DFT results

Calculations on a Te monovacancy (V_{Te}) in InMgCuTe3 in No. 8 (Wyckoff position 2a at (0.5, 0, 0.2), chemical potentials most favourable to the defect) with r2SCAN+rVV10 with HSE06 band edges (remark: further charges may be stable) yield a formation energy (charge +2, Fermi level at VBM) of 1.89 eV, a formation energy (charge +1, Fermi level at VBM) of 2.53 eV, a formation energy (charge 0, Fermi level at VBM) of 2.05 eV, a formation energy (charge -1, Fermi level at VBM) of 3.54 eV and a formation energy (charge -2, Fermi level at VBM) of 5.31 eV.
Calculations on AcMg2NbN4 in Pmn21 with r2SCAN yield a mh* along a of 0.73 m0, a hole mass along the b-axis of 4.0 m0 and a c-axis hole effective mass of 13 m0.
Experimentally, GaTe (P63/mmc) has a smallest direct gap of 1.45 eV (film, optical transmission). Calculations on hexagonal GaTe in P63/mmc (at 2 GPa) with HSE06+D3(BJ) yield a calculated lowest direct band-gap energy E_dir of 1.521 eV.
Calculations on La2Ta2O5Se2 in I4/mmm with r2SCAN yield a dip position in the reflection spectrum of 650 nm and a reflectivity at the dip wavelength of 7 %.
With PBEsol, we obtain for ZnCd5S4Se2 in Cm a lowest zone-centre optic mode frequency (negative when imaginary) of 36.46 cm^-1.
With r2SCAN+rVV10, we obtain for SnIn10MgTe12Se6 in No. 1 an elastic shear modulus of 12 GPa and a Young modulus of 31 GPa.
With SevenNet-0 (machine-learned potential), we obtain for AlFeCo2 in No. 225 (-1% (001) biaxial strain) a lowest zone-centre optic mode frequency (negative when imaginary) of 178.2 cm^-1.
With r2SCAN, we obtain for SnZnSi4O10 in No. 130 a calculated direct band gap of 3.36 eV and a calculated E_gap with SO coupling of 3.33 eV.
With HSE06+BSE, we obtain for Ag2ScNaCl6 in No. 146 (at a pressure of 3 GPa) a binding energy of the lowest zero-momentum exciton of 1.162 eV, a lowest optically allowed excitonic transition energy of 3.439 eV and a real part of the complex refractive index at 589 nm with excitonic effects of 2.005.
With HSE06, we obtain for CuTl2AsO4 in No. 14 a calculated bandgap energy of 2.48 eV.
With PBEsol, we obtain for Zn7S3SeTe3 in R3m (remark: doubtful: the gap is so narrow that the bands may be inverted) a direction-averaged hole mass mh (harmonic mean) of 0.217 m0.
With r2SCAN+rVV10, we obtain for AgCeI6 in No. 2 a main component Vzz of the EFG tensor at Ag of 3.35 ×10²¹ V/m² and a η of the EFG at Ag of 0.12.
With r2SCAN and HSE06, we obtain for CaAgF4 in I4/mcm a static relative permittivity of 6.9.
With r2SCAN, we obtain for Al7PdBa2 in No. 115 a ⟨q_Bader⟩(Ba) of 1.15 e, a ⟨q_Bader⟩(Pd) of -1.58 e and a ⟨q_Bader⟩(Al) of -0.10 e.
With r2SCAN+rVV10, we obtain for sulfuryl azide fluoride (N3SO2F) in No. 9 an effective mass mn* for electrons 5° away from the a axis of 5.7 m0, an electron effective mass along the b axis of 12 m0 and an electron effective mass at 5° from the normal to the ab plane of 25 m0.
With r2SCAN+rVV10 with HSE06 band edges, we obtain for Sb at the Sn position (Sb_{Sn}) in CdI2-type stannic selenide a FWHM at 300 K of the luminescence from hole capture by a centre of charge 0 of 0.25 eV.
In the lab, VPt3 (phase not stated) shows an ordered moment of 1 μB (for V, 1.7 K, atomically ordered). Calculations on D022 VPt3 in I4/mmm (spins alternating (101) planes) with PBEsol yield an average DOS within approximately ±0.4 eV of the Fermi level of 1.009 states/eV per atom, a maximum local spin moment of 0.000 μB and a relative energy vs. FM start of 3.22 meV per V atom.
With r2SCAN+rVV10 shifted to the HSE06 gap, we obtain for Al2SnTe in I-42d an index of refraction at 589 nm for light polarized perpendicular to the c-axis of 4.23 and a refractive index along the c axis at 589 nm of 4.43.
Calculations on SnZn2S4 in No. 82 (carriers: holes) with a model fitted to full electron-phonon transport (PBEsol, on bands fitted to HSE06's, with spin-orbit coupling) yield a p-type PF_max (averaged over directions, model fitted to full electron-phonon matrix elements) of 9.4 μW/(cm K²).
With r2SCAN, we obtain for Rh2Ba3O7 in No. 139 a magnetic moment per atom of 0.00 Bohr magnetons per atom.
Calculations on VCrGa2O6 in No. 146 with r2SCAN+U yield a mean Ga on-site force constant of 259 N/m, a mean Cr on-site force constant of 376 N/m, a mean V on-site force constant of 325 N/m and a mean O on-site force constant of 231 N/m.
With r2SCAN, we obtain for Y2Pt3AgSn4 in P-4m2 a calculated E_gap with SO coupling of 0.00 eV.
With r2SCAN+U, we obtain for RePaCo2O8 in No. 65 a Néel temperature of 23 K, a mean-field ordering temperature of 46 K, a Curie-Weiss temperature θCW of -60 K, a width of the magnon spectrum of 8.2 meV, a maximum magnon velocity v_max of 7.4 km/s and a slowest magnon speed of 1.9 km/s.
With r2SCAN+U, we obtain for MnMgGe2O6 in No. 15 a mean Mg on-site force constant of 165 N/m, a mean Mn on-site force constant of 139 N/m, a mean Ge on-site force constant of 575 N/m and a mean O on-site force constant of 261 N/m.